{"compound": "Tl4ThSe4", "space_group": "C2/m", "method": "r2SCAN+rVV10 shifted to the HSE06 gap", "calculated optical absorption onset relative to Eg [eV]": 0.30, "direct absorption edge (α = 10 μm⁻¹) [eV]": 2.74, "coefficient of direct absorption for 589 nm light [per μm]": 1.3, "ideal PCE at 0.5 μm absorber thickness (direct transitions only) [%]": 17.1}
{"compound": "TaSi", "space_group": "#63", "method": "hybrid DFT (HSE06)", "electronic DOS in a window of about ±0.2 eV centered on the Fermi energy [states/eV per atom]": 0.400}
{"compound": "ordered PbS0.25Te0.75", "space_group": "#123", "method": "optPBE-vdW", "calculated energy gap [eV]": 0.37}
{"compound": "CuAlF6", "space_group": "#148", "system": "at 300 K", "method": "DFT (r2SCAN)", "phonon frequency at 50% of cumulative κ_lat (grain size 100 nm) [1/cm]": 116, "phonon frequency at 90% of cumulative κ_lat (grain size 100 nm) [1/cm]": 290}
{"compound": "ordered Hg0.2Cd0.8O", "space_group": "#87", "method": "DFT (r2SCAN)", "principal EFG component Vzz at the Cd site [×10²¹ V/m²]": 2.53, "asymmetry parameter η of the Cd EFG tensor": 0.88}
{"compound": "Ca3Ta2O8", "space_group": "#2", "method": "hybrid DFT (HSE06)", "calculated minimum direct band gap [eV]": 5.67, "D_calc [g/cm^3]": 5.86, "decomposition energy ΔEd (compound minus competing phases) [meV/atom]": 22}
{"compound": "Sr6NiRu2O12", "space_group": "#12", "system": "at 600 K", "method": "r2SCAN+U", "median mean free path of heat-carrying phonons [nm]": 13, "median heat-carrier speed [km s⁻¹]": 3.2, "median lifetime of the phonons responsible for heat conduction [ps]": 4.1}
{"compound": "K3Li2RhF9", "space_group": "#164", "method": "hybrid DFT (HSE06)", "magnitude of the largest Rh magnetic moment within atomic spheres [μ_B]": 0.62}
{"compound": "La4SnCSb", "space_group": "#63", "method": "DFT (r2SCAN)", "spontaneous magnetization [T]": 0.024, "degree of spin polarisation at the Fermi energy [%]": 31}
{"compound": "Zn3MgO", "space_group": "#221", "method": "hybrid DFT (HSE06)", "electronic DOS in a window of about ±0.2 eV centered on the Fermi energy [states/eV per atom]": 0.278, "C11 [GPa]": 63.91, "C12 [GPa]": 81.63, "C44 [GPa]": 30.62}
{"compound": "HfPt5Au2", "space_group": "#139", "method": "DFT (r2SCAN)", "orbital-resolved DOS at EF for Hf 5d (eV⁻¹ per Hf atom)": 0.37, "orbital-resolved DOS at EF for Pt 5d (eV⁻¹ per Pt atom)": 0.57, "orbital-resolved DOS at EF for Au 5d (eV⁻¹ per Au atom)": 0.18}
{"compound": "monoclinic yttrium oxide (100)", "space_group": "#12", "system": "top layer O, then Y and, on the other side, top layer YO, then O", "method": "DFT (r2SCAN)", "mean specific surface energy [J m⁻²]": 1.32, "occupied surface-state energy relative to the VBM [eV]": 0.21, "lowest empty surface level below the bottom of the conduction band [eV]": 0.88, "average isotropic surface stress (positive = tensile) [N/m]": 0.9, "expt.": "Y2O3 (monoclinic, C2/m): mean surface energy = 2.78 J/m² (surface enthalpy)"}
{"compound": "SnGe2C", "space_group": "#160", "method": "DFT-PBEsol", "Debye temperature from elastic constants [K]": 378.7}
{"compound": "CaCu2Ga", "space_group": "#166", "method": "DFT (r2SCAN)", "luminous transmittance of a 10 nm thick film [%]": 56, "energy width ΔE of the hyperbolic window [eV]": 0.24, "mean imaginary part of the interband dielectric function from 800 to 2500 nm": 14}
{"compound": "U2Mn2C3", "space_group": "C2/m", "method": "DFT (r2SCAN)", "principal EFG component Vzz at the Mn site [×10²¹ V/m²]": -5.62, "asymmetry parameter η of the Mn EFG tensor": 0.46, "modulus of the manganese nuclear quadrupole coupling e²Qq/h [MHz]": 44.9, "highest Mn NQR frequency [MHz]": 13.0}
{"compound": "ScB3", "space_group": "Pmma", "method": "DFT (r2SCAN)", "D_calc [g/cm^3]": 3.44, "decomposition energy ΔEd (compound minus competing phases) [meV/atom]": 62, "cohesive energy (E_coh) [eV per atom]": 6.27, "density of states at the Fermi level [per eV per atom]": 0.18}
{"compound": "CaMg8Al4", "space_group": "#139", "method": "DFT (r2SCAN)", "mean Ca Bader volume [Å^3]": 16.8, "mean Mg Bader volume [Å^3]": 10.4, "mean Al Bader volume [Å^3]": 43.1}
{"compound": "BaAl2Sn2", "space_group": "Pnma", "method": "DFT (r2SCAN)", "D(EF) [per eV per atom]": 0.14}
{"compound": "a-Ge34Se66", "method": "r2SCAN+D3", "remark": "a learned potential made the glass", "ΔE_form [eV per atom]": -0.182}
{"compound": "C14H16N2O6", "space_group": "#14", "method": "r2SCAN+rVV10", "hull distance [meV/atom]": 193, "cohesive energy (E_coh) [eV per atom]": 4.90, "D_calc [g/cm^3]": 1.53}
{"compound": "Mo10Ni75P15 metallic glass", "method": "DFT (r2SCAN)", "remark": "a learned potential made the glass", "isochoric specific heat capacity from harmonic phonons at 100 K [J/g·K]": 0.226, "isochoric specific heat capacity from harmonic phonons at 150 K [J/g·K]": 0.306, "isochoric specific heat capacity from harmonic phonons at 200 K [J/g·K]": 0.349, "isochoric specific heat capacity from harmonic phonons at 250 K [J/g·K]": 0.373, "isochoric specific heat capacity from harmonic phonons at 300 K [J/g·K]": 0.388, "isochoric specific heat capacity from harmonic phonons at 400 K [J/g·K]": 0.403}
{"compound": "BaMgAsH", "space_group": "#129", "method": "BEEF-vdW", "B0 [GPa]": 35}
{"compound": "grattarolaite (Fe3O3(PO4))", "space_group": "R3m", "method": "r2SCAN+U", "root mean square atomic displacement (Fe, ∥ c, 298 K) [angstrom]": 0.069, "Fe RMS displacement ⊥ c at 298 K [angstrom]": 0.075, "root mean square atomic displacement (P, ∥ c, 298 K) [angstrom]": 0.058, "P RMS displacement ⊥ c at 298 K [angstrom]": 0.082, "root mean square atomic displacement (O, ∥ c, 298 K) [angstrom]": 0.095, "O RMS displacement ⊥ c at 298 K [angstrom]": 0.105}
{"compound": "MnP-type FeP", "space_group": "Pnma", "method": "DFT (r2SCAN)", "B0 [GPa]": 170, "expt.": "bulk modulus = 205 GPa (MnP-type orthorhombic, high-pressure diffraction)"}
{"compound": "Ho2O2Se", "space_group": "#164", "method": "DFT (r2SCAN)", "averaged LO-phonon energy ELO [meV]": 51}
{"compound": "Mg2Au4Zn", "space_group": "#12", "method": "DFT (r2SCAN)", "enthalpy of formation [eV per atom]": -0.36}
{"compound": "TiCo3Al2", "space_group": "Cmmm", "system": "neutral Al vacancy (site 2 of 3), 36-atom cell", "method": "DFT-PBEsol", "electronic DOS in a window of about ±0.4 eV centered on the Fermi energy [states/eV per atom]": 0.608, "maximum atom-resolved spin moment [μ_B]": 0.000, "DOS spin polarization near EF [%]": 1.89}
{"compound": "Bi6VO12", "space_group": "#148", "method": "DFT (r2SCAN)", "G-modulus [GPa]": 25.7, "Young modulus [GPa]": 70.1, "Poisson's coefficient ν": 0.36, "D_calc [g/cm^3]": 8.90, "inverse volume compressibility [GPa]": 85.4, "universal anisotropy index (5G_V/GR + KV/KR − 6)": 4.1}
{"compound": "vertical MoSSe/bismuth tellurobromide heterostructure of monolayers", "method": "r2SCAN+rVV10", "adhesion energy [meV Å⁻²]": 12.8, "interlayer spacing [angstrom]": 3.46, "interface dipole [eV]": -0.0297}
{"compound": "C7H8CuIN2O (010)", "space_group": "#2", "system": "top layer H (out of CH), then 2 H, C, H, CO, C, CNH2, C, C (out of CH) and CH, from the bulk band edges", "method": "hybrid DFT (HSE06)", "surface electron affinity χ [eV]": 1.80}
{"compound": "Ti5Rh3", "space_group": "#123", "method": "DFT (r2SCAN)", "G-modulus [GPa]": 66.9, "Young modulus [GPa]": 178, "Poisson's coefficient ν": 0.33, "D_calc [g/cm^3]": 7.52, "inverse volume compressibility [GPa]": 178, "universal anisotropy index (5G_V/GR + KV/KR − 6)": 0.32}
{"compound": "Ca2SBr2", "space_group": "#166", "method": "r2SCAN+rVV10", "atomic volume [Å^3/atom]": 28.1}